When Mg2V2O7 (magnesium pyrovanadate) (C2/m, No. 12) is calculated with SCAN+rVV10, the calculated minimum direct band gap is 2.985 eV. When In2Cu2RhNiZr2 (P-4m2, No. 115) is calculated with r2SCAN, the average volume per atom is 16.3 Å^3/atom. In experiments on ScCuNa2F7 (Pnma), the volume is 13.31 Å³/atom (diffraction). When ScCuNa2F7 (Pnma, No. 62) is calculated with r2SCAN, the average volume per atom is 12.5 Å^3/atom. When RuU3Na4N8 (R-3m, No. 166) is calculated with r2SCAN, the average net Bader charge per Na atom is 0.85 e, the average net Bader charge per U atom is 2.45 e, the average net Bader charge per Ru atom is 0.92 e and the average net Bader charge per N atom is -1.46 e.